Simulation summary

Cs3F7Pb2 [Pnma, no. 62] by a symmetry test for piezoelectricity -> (e31,f²/ε)_max 0.0 GPa, hydrostatic piezoelectric coefficient d_h 0.0 pC/N, maximum shear-mode piezoelectric charge coefficient 0.0 pC/N, maximum thickness-shear mode (TSM) coupling k² 0.0 %
fluorite-type niobium dihydride [Fm-3m, no. 225] by PET-OMat-S (machine-learned potential) -> softest optical mode frequency at q = 0 (negative if unstable) 1081 cm^-1
S3SnTi [Pnma, no. 62] by r2SCAN+rVV10 -> calculated band-gap energy 0.4 eV
PbThTe [P4/nmm] by DFT (PBEsol) -> electrical resistivity at 300 K 12 μΩ cm
wurtzite carborundum, (0001)-plane biaxial strain: +1% by DFT (PBEsol) -> C33 525.8 GPa, C44 150.0 GPa, E(ε) − E(0) 3.638 meV/atom, direction-averaged in-plane stress σ_ip (positive for tension) 5.788 GPa, VRH Poisson's ratio 0.162, longitudinal sound speed in the polycrystalline material 11.92 km s⁻¹ [experimental value: unstrained SiC (6H, P63mc): Poisson's ratio 0.17; unstrained SiC (phase not stated): longitudinal speed of sound 12200 m/s (ceramic, ultrasonic pulse-echo)]
As4BrKO6 [P6/mmm, no. 191] by r2SCAN+rVV10 -> magnetic moment per atom 0.0 Bohr magnetons per atom
CsK2Cu2Cl7 [Cmcm] by r2SCAN+rVV10 -> maximum magnetic moment on an individual atom 0.34 Bohr magnetons, magnetization 0.00 T, magnitude of the spin polarization at the Fermi level 98 %
B19 WIr [Pmma] by DFT (PBEsol) (remark: without LO-TO splitting) -> highest optical phonon frequency at Γ 190 cm^-1
MgO3Zn2 [I-4m2, no. 119], +4.5% axial strain in the [001] direction by RPBE+D3 -> mean atomic volume 12 Å³ per atom
Mo2Ni3Si Laves phase by DFT (r2SCAN) -> ΔE_f -0.3 eV atom⁻¹
BiNb [I41md, no. 109], (001)-plane biaxial strain: +0.8% by DFT-LDA -> softest optical mode frequency at q = 0 (negative if unstable) 86.16 cm^-1
Au2MgY [Fm-3m, no. 225] by DFT (PBE) -> ΔE_f -0.8 eV atom⁻¹
Ti2SnB [P63/mmc] by DFT (r2SCAN) -> calculated density 5.85 g/cm³, ΔE vs. competing phases 125 meV/atom, atomisation energy per atom 5.26 eV atom⁻¹, electronic DOS g(E_F) 0.34 per eV per atom
B3La2N3 [Imm2, no. 44] by DFT (r2SCAN) -> ω_max(Γ) without LO-TO splitting 1284 cm^-1, lowest optic-mode frequency ω_opt,min 102 cm^-1, phonon ω_rms 600 cm^-1
F4VZn [I41md, no. 109], start: r²SCAN by spin-polarised G0W0@r2SCAN -> E(lowest empty d) − E_CBM (G0W0, r2SCAN starting point) 2.65 eV
PtSiY [Pnma, no. 62] by r2SCAN, for the best-conducting or the mean polarisation -> energy of the first plasmon for the polarisation of highest conductivity or averaged over polarisations 16.38 eV
w-indium mononitride, (0001)-plane biaxial strain: +3.6% by DFT (r2SCAN) -> mean atomic volume 16 Å³ per atom [experimental value: unstrained InN (P63mc): volume 15.39 Å³/atom (diffraction)]
Na2NbO6Ta [R3, no. 146] by hybrid DFT (HSE06) -> calculated E_g^dir 5.90 eV
WC-type vanadium(III) nitride [P-6m2, no. 187] by MACE-MPA-0 (machine-learned potential) -> mean atomic volume 9 Å³ per atom [experimental value: VN (Fm-3m): volume 8.82 Å³/atom (293 K, diffraction)]
CdCu2F8Zn [I422, no. 97] by DFT (PBE) (remark: doubtful) -> hole eff. mass (directional harmonic avg.) 1.945 m_0
LiNi2Si [Fm-3m] by DFT (PBEsol) -> mean atomic volume 10 Å³ per atom
Mg2Si [Fm-3m], -1.2% uniaxial strain along [111] by DFT (PBEsol) (remark: without LO-TO splitting) -> highest optical phonon frequency at Γ 296 cm^-1 [experimental value: unstrained Mg2Si (Fm-3m): highest zone-centre phonon 267 cm⁻¹ (at 300 K)]
diamond cubic elemental silicon [Fd-3m, no. 227], P = 6 GPa by DFT (PBEsol) -> unit cell dimension a 5.330 angstrom, calculated density 2.463 g/cm³, average nearest-neighbor distance 2.308 angstrom, shortest Si–neighbor distance in the first coordination shell 2.308 angstrom, longest center-to-vertex distance in the Si coordination polyhedron 2.308 angstrom, relative volume change -5.512 % [experimental value: Si (diamond cubic, Fd-3m) at ambient pressure: a = 5.431 Å (300 K); Si (diamond type, Fd-3m) at ambient pressure: density 2.33 g/cm³]
AlBRe2 [P63/mmc, no. 194] by DFT (r2SCAN) -> calculated density 13.38 g/cm³, atomisation energy per atom 6.29 eV atom⁻¹, electronic DOS g(E_F) 0.80 per eV per atom